First-principles data

Li2MnF5 [C2/c] was studied in r²SCAN+U, where its average QTAIM atomic volume of Li equals 3.0 Å³, its average QTAIM atomic volume of Mn equals 7.6 Å³ and its average QTAIM atomic volume of F equals 14.1 Å³.

Within r²SCAN shifted to the HSE06 gap + SOC, NaPb2ScCl8 [P2/m] is found to have a n_∞ of 1.92, an electronic part of the relative permittivity (ε_el) of 3.69, a refractive index n (λ = 589 nm) of 1.98, a long-wavelength birefringence of 0.014, a birefringence Δn at 589 nm of 0.012 and an Abbe no. of 20.

Within r²SCAN, Nb₂Co₂InBi [No. 122] is found to have an average QTAIM atomic volume of Nb of 16.1 Å³, an average QTAIM atomic volume of Co of 15.5 Å³, an average QTAIM atomic volume of In of 20.0 Å³ and an average QTAIM atomic volume of Bi of 24.2 Å³.

CdInSbSe [R3m] was studied in r²SCAN+rVV10 (remark: may be too low, without LO-TO splitting), where its high-frequency edge of the phonon DOS equals 207 1/cm.

Within r²SCAN, YZrZn₁₇ [No. 160] is found to have a main component V_zz of the EFG tensor at Y of 0.48 ×10²¹ V/m², an EFG asymmetry (Y) of 0.00, a main component V_zz of the EFG tensor at Zr of -0.25 ×10²¹ V/m², an EFG asymmetry (Zr) of 0.00, an absolute value of eQV_zz/h at the zirconium nucleus of 1.07 MHz and a highest Zr NQR frequency of 0.320 MHz.

Within r²SCAN with HSE06 band edges, a vacancy on the cobalt sublattice in cobalt phosphoselenide [No. 61] (remark: further charges may be stable) is found to have a (0/1-) acceptor level above the valence band of 0.77 eV and a (0/1-) acceptor level below the conduction band of 0.70 eV.

WPd4Pt [P2/m] was studied in r²SCAN, where its resistivity–mean free path product along the worst axis equals 21.4 ×10⁻¹⁶ Ω m².

K₂LiVBr₆ [No. 12] was studied in r²SCAN+U+rVV10, where its E_hull equals 0.0 meV per atom and its mass density equals 3.59 g/cm^3.

Within r²SCAN, Zr₆IrSb₂ [No. 189] is found to have a ΔH_f of -0.79 eV per atom.

Cu₂InAl₃ [No. 115] was studied in r²SCAN, where its imaginary part of the interband dielectric function at 3 eV equals 20 and its imaginary part of the interband dielectric function at 5 eV equals 4.6.

Within WC, Pb₂ZnTcO₆ [No. 87] (remark: doubtful: a missing or small moment may come from starting with too little spin, or none) is found to have a DOS within ~0.2 eV of E_F of 0.441 states/eV per atom.

Within r²SCAN, LiErSeS [No. 160] is found to have a density-of-states mass of conduction electrons of 1.2 m0, an effective density of states at the conduction band edge at 300 K of 3.3e+19 cm^-3, an energy offset of the second conduction band from the first of 2.85 eV, an effective mass of a hole (m*_h) of 0.99 m0, a hole density-of-states effective mass of 2.7 m0 and a valence band effective density of states N_v at 300 K of 1.1e+20 cm^-3.

Within r²SCAN, double perovskite Sr₂MgOsO₆ is found to have a single-axis rms displacement u_rms (Sr, 298 K) of 0.088 Å, a single-axis rms displacement u_rms (Mg, 298 K) of 0.066 Å, a single-axis rms displacement u_rms (Os, 298 K) of 0.054 Å and a single-axis rms displacement u_rms (O, 298 K) of 0.098 Å.

Within r²SCAN, Mn6Co5Ge [Cmmm] is found to have an elastic constant C44 of 141 GPa, an elastic constant C55 of 140 GPa and an elastic constant C66 of 63.0 GPa.

Ti2CAs [R3m] was studied in r²SCAN, where its relative energy vs. the P63/mmc polymorph equals 63.67 meV per atom.

Cs₂Pm₂PuS₆ [No. 12] was studied in r²SCAN+rVV10, where its minimum Pu–S interatomic distance equals 2.70 Å, its minimum Pm–S interatomic distance equals 2.82 Å and its minimum Cs–S interatomic distance equals 3.50 Å.

Within r²SCAN, Mg₂Cr₃TiS₈ [No. 166] is found to have a T_C of 110 K, a mean-field ordering temperature of 182 K, a θ_CW of 164 K, a magnon bandwidth W of 93 meV, a spin-wave stiffness coefficient of 63 meV Å² and a magnetic exchange stiffness (A_ex) of 0.94 pJ/m.

δ-dierbium trisulfide was studied in r²SCAN+D4, where its average volume per atom equals 22.9 A^3/atom. When Er2S3 (P21/m) is measured, the volume is 22.95 Å³/atom (diffraction).

barium metaantimonate [No. 123] was studied in HSE (remark: doubtful: it includes the strain energy of another functional's geometry), where its ΔH_f equals -1.68 eV per atom.

Within HSE06 + SOC, the ZnSe₀.₂₅Te₀.₇₅/CdSe heterojunction, strained to ZnTe (001) is found to have a conduction band offset of CdSe with respect to ZnSe₀.₂₅Te₀.₇₅ of -1.052 eV, a valence band offset of ZnSe₀.₂₅Te₀.₇₅ with respect to CdSe of 0.685 eV, a computed energy gap of ZnSe₀.₂₅Te₀.₇₅ of 1.748 eV and a computed energy gap of CdSe of 1.381 eV.

Ca₃TeS₂ [No. 164] was studied in r²SCAN + SOC, where its undoped electrical conductivity over relaxation time at 900 K equals 0.0022 ×10¹⁸ per Ω m s.

Within r²SCAN, Y₅Al₃C₄ [No. 127] is found to have an average on-site IFC (Y) of 162 N/m, an average on-site IFC (Al) of 140 N/m and an average on-site IFC (C) of 154 N/m.

Within r²SCAN+U, ZnMnF6 [R-3] is found to have a ⟨μ_spin(Mn)⟩ including induced moments of 3 Bohr magnetons.

Within HSE, SnTe₂Se₆ [No. 12] is found to have a computed minimum direct band gap of 1.02 eV, a computed energy gap including spin-orbit interaction of 0.59 eV and a computed direct band gap with SOC of 0.91 eV.